orthorhombic LiMn₃Pt [P2₁2₁2₁] by r2SCAN meta-GGA -> V/N 14.6 Å^3/atom
rhombohedral B₃AsSe₆ [R-3] by r2SCAN meta-GGA -> V/N 30.3 Å^3/atom
tetragonal ordered CdS₀.₅Se₀.₅ [P-4m2], -1% uniaxial strain along [001] by AM05 -> V/N 26.5 Å^3/atom
hexagonal LiFe₂Pd₆Ge₄ [P6/mmm] by r2SCAN meta-GGA -> V/N 15.9 Å^3/atom
hexagonal Li₃Mg₂Zr₂B₂ [P-6m2] by DFT (PBE) -> V/N 18.4 Å^3/atom
orthorhombic Ge₃N₄ (germanium nitride) [Cmmm] by r2SCAN meta-GGA -> V/N 10.3 Å^3/atom
tetragonal NdPt₂B₂C [I4/mmm] by r²SCAN+rVV10 -> V/N 13.1 Å^3/atom
Cs3NiO2(O2)2 [P-1] by r²SCAN+U -> V/N 22.4 Å^3/atom
ScAu [Pm-3m] by SCAN -> V/N 19.0 Å^3/atom; vs experimental value: volume 19.14 Å³/atom (diffraction)
KHgP [P63/mmc] by HSEsol -> V/N 26.9 Å^3/atom
trigonal RuCu₂Al [P-3m1] by RPBE -> V/N 13.6 Å^3/atom
cubic Mg₂NiPd [Fm-3m] by DFT (PBEsol) -> V/N 14.6 Å^3/atom
monoclinic MgCl₂·2H₂O [C2/m] by r²SCAN+rVV10 -> V/N 12.2 Å^3/atom; vs experimental value: volume 12.65 Å³/atom (298 K, diffraction)
SnSi3 [P-4m2], +1.5% biaxial strain in the (001) plane by optB88-vdW -> V/N 24.9 Å^3/atom
tetragonal TaMo₃ [P4/mmm] by EAM (force field) -> V/N 16.1 Å^3/atom
monoclinic Mn₅O₈(OH)₂ [Cm] by r²SCAN+U -> V/N 8.9 Å^3/atom
YbReB4 [Cmmm] by r2SCAN meta-GGA -> V/N 10.1 Å^3/atom
trigonal TbPd₃In₂ [P-3m1] by DFT (PBE) -> V/N 19.2 Å^3/atom
orthorhombic PtCu₂ [Immm] by PET-OMAD-S (machine-learned potential) -> V/N 12.6 Å^3/atom
trigonal Mg₂ZnP₂ [P3m1] by HSE06 hybrid DFT -> V/N 18.4 Å^3/atom
tetragonal Ba₂Mg₄PbSb₃ [P-4m2] by PET-OMat-S (machine-learned potential) -> V/N 31.0 Å^3/atom
Sn2AuAg4In5 [Cm] by r2SCAN meta-GGA -> V/N 22.4 Å^3/atom
PrNiAs2 [P42/mmc] by DFT (PBEsol) -> V/N 19.5 Å^3/atom
tetragonal Sr₂ZnN₂ [I4/mmm] by TPSS -> V/N 19.2 Å^3/atom; vs experimental value: volume 19.24 Å³/atom (diffraction)